Simulation summary

antifluorite dilithium telluride (Fm-3m, No. 225) by PBEsol+D3(BJ) => theoretical smallest direct gap 3.360 eV
TiNiSi (F-43m, No. 216), ε = +2.4% along [001], all other strain components zero by HSE06 hybrid DFT => theoretical smallest direct gap 1.707 eV
Sr2ZrSnS6 (P-3m1, No. 164), P = 4.5 GPa by HSE06 hybrid DFT => theoretical smallest direct gap 0.976 eV
rock salt rubidium chloride by HSE06@PBE => theoretical smallest direct gap 6.333 eV [measured: band gap 8.2 eV (NaCl type)]
ordered ZnSe0.5S0.5 (P-4m2, No. 115), +2% biaxial strain parallel to (001) by HSE06 hybrid DFT => theoretical smallest direct gap 2.477 eV
GaBP2 (P3m1, No. 156) by GW (G₀W₀@PBE) => theoretical smallest direct gap 1.791 eV
zinc blende boron nitride, P = 12 GPa by non-SCC DFTB (tight binding) => theoretical smallest direct gap 9.284 eV [measured: BN (hexagonal (h-BN), P63/mmc): smallest direct gap 6.4 eV (film, 300 K, photocurrent spectroscopy)]
cubic BAs (F-43m), -1.5% biaxial strain in the (001) plane by revPBE => theoretical smallest direct gap 3.188 eV [measured: unstrained BAs (F-43m): smallest direct gap 4.12 eV (298 K, ellipsometry)]
fluorite-type strontium dichloride (Fm-3m, No. 225), P = 1.5 GPa by GW (G₀W₀@LDA) (remark: doubtful: the step to a band edge, which was taken from another method's bands, may not hold here) => theoretical smallest direct gap 8.095 eV [measured: SrCl2 (Fm-3m) at ambient pressure: band gap 7.5 eV (Cl K and L2)]
sulvanite-type copper vanadium selenide, using the Cu3NbSe4 cell parameters by DFT (PBEsol) => theoretical smallest direct gap 1.168 eV
ordered Ga0.75Al0.25P (I-42m, No. 121) by HSE06@PBE => theoretical smallest direct gap 2.292 eV
ZrTi3O8 (P2/m), +1.5% biaxial strain in the (100) plane by DFT (PBEsol) => theoretical smallest direct gap 1.878 eV
tetragonal silicon(IV) sulfide, -4.5% biaxial strain parallel to (001) by DFT (PBEsol) => theoretical smallest direct gap 2.763 eV
ScAlN2 (P-4m2) by DFT-LDA => theoretical smallest direct gap 2.804 eV
MgSiO3 (magnesium metasilicate) (C2/m, No. 12), +1.5% [010] uniaxial strain by DFT (PBEsol) => theoretical smallest direct gap 4.443 eV [measured: unstrained MgSiO3 (enstatite, Pbca): band gap 8.8 eV (300 K, normal-incidence specular reflectance)]
In2AlN3 (Cmc2_1, No. 36), -1.6% biaxial strain parallel to (100) by HSE06 hybrid DFT => theoretical smallest direct gap 2.009 eV
ZnSnO3 (R32) by HSE06@PBE => theoretical smallest direct gap 2.819 eV [measured: ZnSnO3 (R-3): optical gap 3.7 eV (at an unstated temperature, by optical absorption)]
2H-cadmium diiodide, nanosheet, 2-layer slab by MS2 => theoretical smallest direct gap 2.882 eV [measured: CdI2 (P63mc): smallest direct gap 3.8 eV (at an unstated temperature, by optical reflectivity, on a single crystal)]
ordered Mg0.5Zn0.5Se (R3m, No. 160) by optB88-vdW => theoretical smallest direct gap 1.391 eV
cristobalite-type boron arsenate (I-4, No. 82), +1.5% biaxial strain parallel to (001) by DFT (PBE) => theoretical smallest direct gap 5.180 eV
ordered Sn0.25Si0.75O2 (C2, No. 5) by PBE0 => theoretical smallest direct gap 6.046 eV
ordered W0.5Mo0.5S0.5Te1.5 (Pmc2_1, No. 26), nanosheet, 1 ML by HSE06@PBE => theoretical smallest direct gap 1.648 eV
ScGaN2 (P-4m2) by GLLB-SC => theoretical smallest direct gap 4.308 eV
BaAlGeH (P3m1, No. 156), +2% biaxial strain parallel to (0001) by DFT (PBEsol) => theoretical smallest direct gap 1.023 eV